Calculated properties

Pb3Sc2Cr2As2O5 (space group I4/mmm) | r2SCAN | density of states N(E) averaged over approximately EF ± 0.4 eV 0.266 states/eV per atom | max. atomic spin moment ms 3.278 μB
Mg4Pd6SnPb (space group C2/m) | r2SCAN+rVV10+SOC | density of states N(E) averaged over approximately EF ± 0.4 eV 0.350 states/eV per atom
Cd₂GeSiAs₄ (space group P1) | BEEF-vdW | density of states N(E) averaged over approximately EF ± 0.4 eV 0.211 states/eV per atom
HfNb₄WC₄ (hafnium niobium tungsten carbide) (space group P-1) | r2SCAN | density of states N(E) averaged over approximately EF ± 0.4 eV 0.398 states/eV per atom
intermetallic CoPd (space group P4/mmm) | LDA (remark: not the ground state) | density of states N(E) averaged over approximately EF ± 0.4 eV 1.994 states/eV per atom | max. atomic spin moment ms 1.568 μB; vs experiment: CoPd (alloy, Fm-3m): ordered moment = 2 μB (for Co, neutron diffuse scattering)
intermetallic Ag₉Cu (space group Pmmm) | r2SCAN | density of states N(E) averaged over approximately EF ± 0.4 eV 0.251 states/eV per atom
Sn₂Ge₃Si₃ (space group Pm) | PBEsol | density of states N(E) averaged over approximately EF ± 0.4 eV 0.066 states/eV per atom | arithmetic mean of the Voigt and Reuss shear moduli 42.78 GPa | Hill Young's modulus EH 105.7 GPa | ν_VRH 0.235 | Vickers hardness (empirical model) 6.460 GPa | longitudinal sound velocity vl (polycrystalline) 5.172 km s⁻¹
HfTiNi3CuGa2 (space group P3m1), 1 + 1 superlattice | r2SCAN-L | density of states N(E) averaged over approximately EF ± 0.4 eV 0.547 states/eV per atom
intermetallic TaAl₂ (space group P4/mmm) | vdW-DF-cx | density of states N(E) averaged over approximately EF ± 0.4 eV 0.652 states/eV per atom
intermetallic Ti₂Rh (space group I4/mmm), Ti-site Sb, sublattice concentration 1/18 | rMS-RPBEl | density of states N(E) averaged over approximately EF ± 0.4 eV 0.621 states/eV per atom
TiAlTa₂C₄ (titanium aluminum tantalum carbide) (space group P2/m), neutral vacancy on the Ta sublattice (site 2 of 2), 32-atom simulation cell | HSE06 | density of states N(E) averaged over approximately EF ± 0.4 eV 0.165 states/eV per atom
intermetallic BaCa₂Au₂ (space group Cmc2₁), neutral Ca on the Ba site, 30-atom simulation cell | WC | density of states N(E) averaged over approximately EF ± 0.4 eV 0.634 states/eV per atom